PBE-1/2 run on CsRbAgAu (space group F-43m) finished: offset ΔE_g of the smallest direct gap above the bandgap at the PBE-1/2 level = 0.69 eV
PET-OMAD-S (machine-learned potential) run on rhombohedral elemental antimony (space group R-3m), +2% biaxial strain in the (10-10) plane, other dimensions held finished: strain energy E_s = 6.536 meV atom⁻¹, mean in-plane stress (negative in compression) = 1.699 GPa
r2SCAN+U run on RbCoO2 (space group P4/nmm) finished: ρ = 4.75 g/cc [measured: RbCoO2 (orthorhombic, Pbca): density 4.46 g/cm³ (powder, directly measured, not X-ray density)]
r2SCAN run on TiNbB4 (space group P6/mmm) finished: magnetic moment = 0.0 Bohr magnetons per atom
HSE06 run on LiMgSb (space group P63mc) finished: theoretical VBM–CBM gap = 1.6 eV
HSE06 run on ordered Cd0.2Zn0.8Se (space group I-4m2) finished: theoretical direct gap E_g^dir = 2.11 eV [measured: Cd0.2Zn0.8Se (alloy, zincblende, F-43m): band gap 2.37 eV (film, 300 K, spectroscopic ellipsometry)]
SCAN run on vacancy-ordered double perovskite cesium hexaiodotellurate(IV), +2.4% biaxial strain in the (001) plane finished: theoretical VBM–CBM gap = 1.4 eV [measured: unstrained Cs2TeI6 (Fm-3m): optical gap 1.59 eV (UV-vis reflectance)]
r2SCAN+D4 run on La3SbSe6 (space group Pm) finished: E_form = -1.7 eV atom⁻¹
r2SCAN run on Li3VO4 (space group Pmn21) finished: average LTC at 300 K excluding isotope scattering, from r2SCAN Boltzmann transport calculations = 16.57 W/(m K), four-phonon contribution to the total scattering rate of heat-carrying phonons at 300 K (BTE, r2SCAN) = 7 %
PBEsol run on CaCd2P2 (space group P-3m1) finished: lattice constant a = 4.252 Å, unit cell dimension c = 6.930 Å, ρ = 5.002 g/cc, mean NN distance = 2.672 Å, shortest P–X distance (X in the first shell) = 2.600 Å, maximum first-shell P–neighbour separation r_max = 2.959 Å [measured: a = 4.277, c = 7.031 Å (CaAl2Si2 type, X-ray diffraction), density 4.87 g/cm³ (CaAl2Si2 type, X-ray density, X-ray diffraction)]
r2SCAN+rVV10 run on KBa4Bi3O (space group I4/mcm) finished: V/N = 37 Å3/atom [measured: volume 37.22 Å³/atom (293 K, diffraction)]
LDA run on alpha-elemental chromium finished: DOS near E_F (about ±0.4 eV) = 0.736 states/eV per atom